First-principles data

rock-salt TiN (Fm-3m) (-1% biaxial strain in the (001) plane) was studied in PET-MAD-S 1.6 (machine-learned potential), where its min. optical phonon freq. at Γ (imag. as negative) equals 529.5 cm-1. Within PET-MAD-S 1.6 (machine-learned potential), cubic gallium antimonide (biaxially strained by -2% in the (001) plane) is found to have a min. optical phonon freq. at Γ (imag. as negative) of 226.8 cm-1. rhombohedral calcium cyanamide (R3̄m) was studied in optB88-vdW, where its min. optical phonon freq. at Γ (imag. as negative) equals 235.8 cm-1. Within r²SCAN, monoclinic BST50 (Cm) (biaxially strained by +3% in the (001) plane) is found to have a min. optical phonon freq. at Γ (imag. as negative) of 88.21 cm-1, an average high-frequency dielectric constant of 5.021 and a directionally averaged long-wavelength refractive index of 2.241. Measurements on Ba0.5Sr0.5TiO3 (alloy, Pm-3m) find an electronic permittivity of 5.43 (298 K, square of refractive index, film deposited at 25% OMR, refractive index squared) and a refractive index of 1.97 (film, at 800 nm). Within GGA-PBEsol, A15 SnV₃ is found to have a min. optical phonon freq. at Γ (imag. as negative) of 93.38 cm-1. Within GGA-PBEsol, fluorite CdF2 (Fm-3m) (-1.6% biaxial strain in the (001) plane) is found to have a min. optical phonon freq. at Γ (imag. as negative) of 227.9 cm-1, an average κL at 300 K of 4.822 W/(m·K), a κ_lat ⊥ c at 300 K of 4.830 W/(m·K), a c-axis κ_lat at 300 K of 4.806 W/(m·K) and a directionally averaged lattice thermal conductivity at 300 K without isotope scattering of 4.838 W/(m·K). Measurements on unstrained CdF2 (Fm-3m) find a thermal conductivity of 4.3 W/(m K) (300 K) and a thermal conductivity of 4.4 W/(m K) (300 K, steady-state longitudinal heat flow). Within GGA-PBEsol, rhombohedral WVCP (R3m) is found to have a min. optical phonon freq. at Γ (imag. as negative) of 201.4 cm-1, a ρph(300 K) in the ab plane of 34.94 μΩ-cm, a c-axis electron-phonon resistivity at 300 K of 53.50 μΩ-cm, an electron-phonon coupling constant λ of 0.630 and an average distance an electron travels between collisions at 300 K of 3.785 nm. orthorhombic Al₃P₂As (Imm2) was studied in GGA-PBEsol, where its min. optical phonon freq. at Γ (imag. as negative) equals 105.9 cm-1, its average high-frequency dielectric constant equals 8.733, its average κL at 300 K equals 40.97 W/(m·K), its directionally averaged lattice thermal conductivity at 300 K without isotope scattering equals 40.97 W/(m·K) and its directionally averaged long-wavelength refractive index equals 2.955. Within GGA-PBEsol, tetragonal Al₄CuIr (I422) is found to have a min. optical phonon freq. at Γ (imag. as negative) of 130.2 cm-1. trigonal SnGaBaH (P3m1) was studied in GGA-PBEsol, where its min. optical phonon freq. at Γ (imag. as negative) equals 94.84 cm-1. Within PET-OMat-S (machine-learned potential), LiBGeO4 (I-4) is found to have a min. optical phonon freq. at Γ (imag. as negative) of 222.7 cm-1, an average κL at 300 K of 17.31 W/(m·K), a κ_lat ⊥ c at 300 K of 17.03 W/(m·K), a c-axis κ_lat at 300 K of 17.86 W/(m·K) and a directionally averaged lattice thermal conductivity at 300 K without isotope scattering of 17.99 W/(m·K). Within GGA-PBEsol, trigonal Bi₂Mg₂Sr (P3̄m1) is found to have a min. optical phonon freq. at Γ (imag. as negative) of 54.94 cm-1, an average κL at 300 K of 4.261 W/(m·K), a κ_lat ⊥ c at 300 K of 4.237 W/(m·K), a c-axis κ_lat at 300 K of 4.310 W/(m·K) and a directionally averaged lattice thermal conductivity at 300 K without isotope scattering of 4.288 W/(m·K). AlBNP (P3m1) was studied in GGA-PBEsol, where its min. optical phonon freq. at Γ (imag. as negative) equals 178.0 cm-1, its average κL at 300 K equals 196.6 W/(m·K), its κ_lat ⊥ c at 300 K equals 231.5 W/(m·K), its c-axis κ_lat at 300 K equals 126.8 W/(m·K) and its directionally averaged lattice thermal conductivity at 300 K without isotope scattering equals 201.1 W/(m·K). zinc-blende ZnS (F4̄3m) (+0.5% [111] uniaxial strain) was studied in GGA-PBEsol, where its min. optical phonon freq. at Γ (imag. as negative) equals 278.4 cm-1, its average κL at 300 K equals 40.49 W/(m·K), its κ_lat ⊥ c at 300 K equals 40.56 W/(m·K), its c-axis κ_lat at 300 K equals 40.34 W/(m·K) and its directionally averaged lattice thermal conductivity at 300 K without isotope scattering equals 46.53 W/(m·K). When unstrained ZnS (cubic, F-43m) is measured, the thermal conductivity is 26.6 W/(m K) (single crystal, 298 K) and the thermal conductivity is 27 W/(m K) (300 K). When unstrained ZnS (zincblende, F-43m) is measured, the thermal conductivity is 26.4 W/(m K) (273 K, mineral). AlB2-type yttrium diboride (P6/mmm) was studied in PET-MAD-S 1.6 (machine-learned potential), where its min. optical phonon freq. at Γ (imag. as negative) equals 323.0 cm-1. rhombohedral silver(I) nitrate (R3̄c) was studied in GGA-PBEsol, where its min. optical phonon freq. at Γ (imag. as negative) equals 17.85 cm-1.